We ran r2SCAN+rVV10 on amorphous silicon aluminum oxynitride (Si0.7Al0.3O1.463N0.258) (remark: a learned potential made the glass) and found that its vibrational entropy S_vib at 300 K is 1.58 k_B per atom and its zero-point energy (ZPE) is 102 meV/atom. We ran PBEsol+DMFT on Y4NiPd2PtAs4 in Pm and found that its coefficient of the T-linear term in the electronic heat capacity is 6.06 mJ/(mol K²). When SrCoGa in C2/m is calculated with r2SCAN meta-GGA, the energy above the hull (EAH) is 157 meV/atom, the cohesive energy is 3.30 eV atom⁻¹, the density of states at the Fermi energy is 0.42 per eV per atom, the γ_band is 2.94 mJ/(mol K²) and the mass density is 5.09 g/cc. When tetragonal Mo1 Nb1 V1 in I4mm is calculated with r2SCAN meta-GGA, the energy above the hull (EAH) is 51 meV/atom, the cohesive energy is 5.64 eV atom⁻¹, the density of states at the Fermi energy is 1.00 per eV per atom, the γ_band is 7.08 mJ/(mol K²) and the mass density is 8.53 g/cc. When tetragonal Co2 Ni5 Pt1 in I4/mmm is calculated with PBEsol+DMFT, the coefficient of the T-linear term in the electronic heat capacity is 200.40 mJ/(mol K²). When amorphous Ge–As–Se (23 at.% Ge, 9 at.% As and 68 at.% Se) is calculated with r2SCAN+rVV10 (remark: a learned potential made the glass), the vibrational entropy S_vib at 300 K is 4.87 k_B per atom and the zero-point energy (ZPE) is 28.1 meV/atom. When CuAl2-type dichromium boride (Cr2B) is calculated with PBEsol+DMFT, the coefficient of the T-linear term in the electronic heat capacity is 8.262 mJ/(mol K²). Experimentally, Cr2B (Fddd) has a Sommerfeld coefficient of 11.1 mJ/(mol K²) (from 2 to 10 K, from the heat capacity, on a polycrystal). We ran r2SCAN meta-GGA on antiperovskite Mg3NSb and found that its coefficient of linear expansion at 300 K averaged over the three principal axes is 13.37 ppm/K, its Grüneisen coefficient at a temperature of 300 K is 1.605, its isobaric heat capacity at 300 K is 109.85 J/(mol K) and its entropy at 298.15 K is 122.55 J/(mol K). When orthorhombic Co2 Ge2 Lu1 in Fmmm is calculated with PBEsol+DMFT, the coefficient of the T-linear term in the electronic heat capacity is 9.005 mJ/(mol K²). We ran r2SCAN meta-GGA on tetragonal Mn1 Ru1 Ti2 in P4/mmm and found that its energy above the hull (EAH) is 15 meV/atom, its cohesive energy is 5.20 eV atom⁻¹, its density of states at the Fermi energy is 0.59 per eV per atom, its γ_band is 5.60 mJ/(mol K²) and its mass density is 7.46 g/cc. We ran PBEsol+DMFT on hexagonal Co3 La3 Sb1 in P6_3/m and found that its coefficient of the T-linear term in the electronic heat capacity is 34.678 mJ/(mol K²). We ran r2SCAN+rVV10 on orthorhombic PdSe2 in Pbca and found that its energy above the hull (EAH) is 9 meV/atom, its cohesive energy is 3.60 eV atom⁻¹, its density of states at the Fermi energy is 0.04 per eV per atom, its γ_band is 0.30 mJ/(mol K²) and its mass density is 6.69 g/cc. As measured, it has a density of 6.77 g/cm³ (distorted pyrite-type orthorhombic).